We ran r²SCAN shifted to the HSE06 gap on Cu2CdSnS4 (space group Pmn21) and found that its n(0) is 2.78, its ε∞ is 7.72, its 589 nm refractive index is 2.92, its optical anisotropy Δn in the long-wavelength limit is 0.158, its birefringence Δn at 589 nm is 0.207 and its direct absorption edge (α = 1 μm⁻¹) is 1.16 eV.

When Zr3Os2Hg2 (space group I4/mmm) is calculated with r²SCAN, the total magnetic moment per atom is 0.00 Bohr magnetons per atom.

When MnPd3Au2 (space group Cmmm) is calculated with r²SCAN, the average Bader volume of Mn is 10.9 Å3, the average Bader volume of Pd is 15.9 Å3 and the average Bader volume of Au is 18.0 Å3.

We ran HSE06 on CaLaTiO4 (space group Aem2) and found that its computed band gap is 1.73 eV.

When cubic perovskite yttrium orthoaluminate is calculated with LDA, the volume per atom is 9.7 Å³ per atom. When YAlO3 (P63/mmc) is measured, the volume is 12.34 Å³/atom (diffraction).

We ran r²SCAN on CePdF6 (space group P-31c) and found that its total magnetic moment per atom is 0.00 Bohr magnetons per atom.

We ran r²SCAN+rVV10 on BaCu2GeSe4 (space group I222) and found that its EFG Vzz (Ba) is 4.47 ×10²¹ V/m², its (Vxx − Vyy)/Vzz at the Ba site is 0.42, its magnitude of the Ba quadrupole coupling constant is 25.5 MHz, its max. NQR freq. (Ba) is 13.1 MHz, its EFG Vzz (Cu) is -7.99 ×10²¹ V/m² and its (Vxx − Vyy)/Vzz at the Cu site is 0.05.

When TaNi5Zn4 (space group P4/mmm) is calculated with r²SCAN, the absorptive part of the interband relative permittivity at 0.5 eV is 84, the absorptive part of the interband relative permittivity at 0.75 eV is 48, the absorptive part of the interband relative permittivity at 1 eV is 33, the absorptive part of the interband relative permittivity at 1.25 eV is 24, the absorptive part of the interband relative permittivity at 1.5 eV is 22 and the absorptive part of the interband relative permittivity at 2 eV is 16.

We ran r²SCAN on C on Si's site next to Hf on Si's site in alpha-quartz SiO2 (space group P3221) (remark: C_Si–Hf_Si(-2) can rearrange into a lower defect; C_Si–Hf_Si(-2) has rearranged away from the named sites; the host may rearrange around C_Si–Hf_Si(-2); C_Si–Hf_Si can rearrange into a lower defect) and found that its (0/2−) level relative to the valence band maximum is 5.82 eV.

We ran r²SCAN on Mg2Co5AlB2 (space group P4/mbm) and found that its width of the hyperbolic region is 0.00 eV and its average interband contribution to Im(ε) in the 800–2500 nm range is 26.

When MgCd2ZnSe4 (space group I-4) is calculated with the study of doping limits (r²SCAN+rVV10, against HSE06's band edges), the CBM energy minus n-type Fermi-level pinning energy is -0.42 eV, the p-type pinning level E_pin − E_VBM is 0.00 eV and the higher of the two doping limits, each measured into the gap from its band edge is 0.00 eV.

We ran r²SCAN with spin–orbit coupling on Lu2Co7 (space group R-3m) and found that its magnetocrystalline anisotropy energy per unit volume is 5.76 MJ/m³, its anisotropy energy E_ani is 0.64 meV per magnetic atom, its anisotropy field is 15 T, its magnetic hardness parameter κ is 2.73, its theoretical maximum energy product is 192 kJ/m³ and its total spin magnetisation (μ₀M_spin) is 0.98 T.